Measured properties

By experiment, one obtains for KAu4In2 (I4/mcm, 28 atoms per cell, single crystal, 293 K, single-crystal X-ray diffraction) a cell volume of 628.7 Å³.

By experiment, one obtains for Cu2As (Cu2Sb type, P4/nmm, Z = 2) a cell volume of 85.26 Å³.

Measurements on Sr3Ti2O7 (I4/mmm, Z = 2, 295 K, powder XRD) yield a cell volume of 308.9 Å³.

Measurements on UAs (Fm-3m, 8 atoms per cell, diffraction) yield a cell volume of 191.7 Å³.

By experiment, one obtains for TiFe2 (P63/mmc, Z = 4, diffraction) a cell volume of 154.6 Å³.

Measurements on GdAgSn (P63mc, 6 atoms per cell, polycrystal, 295 K, powder X-ray diffraction) yield a cell volume of 142.9 Å³.

By experiment, one obtains for Fe3O4 (Fd-3m, Z = 8, 14 K, diffraction) a cell volume of 588.8 Å³.

Measurements on C3H6O5N6 (P21/c, Z = 4, 173 K, diffraction) yield a cell volume of 770.8 Å³.

Measurements on Tc (P63/mmc, 2 atoms per cell) yield a cell volume of 28.62 Å³.

Measurements on K2NiMo2O8 (Cmce, Z = 8, diffraction) yield a cell volume of 1747 Å³.

By experiment, one obtains for SrBrF (P4/nmm, 6 atoms per cell) a cell volume of 130.5 Å³.

Measurements on CrSe (P63/mmc, Z = 2, diffraction) yield a cell volume of 71.88 Å³.

By experiment, one obtains for Al2Cd3Si3O12 (Ia-3d, 160 atoms per cell, diffraction) a cell volume of 1626 Å³.

By experiment, one obtains for Ce3PdIn11 (tetragonal Ce3PdIn11 type, P4/mmm, 15 atoms per cell, single crystal, single-crystal X-ray diffraction) a cell volume of 371.5 Å³.

By experiment, one obtains for MgMnF6 (LiSbF6 type, R-3, hexagonal axes, 24 atoms per cell) a cell volume of 286.3 Å³.

By experiment, one obtains for Na3B6ClO10 (P212121, 80 atoms per cell, 296 K, diffraction) a cell volume of 946.3 Å³.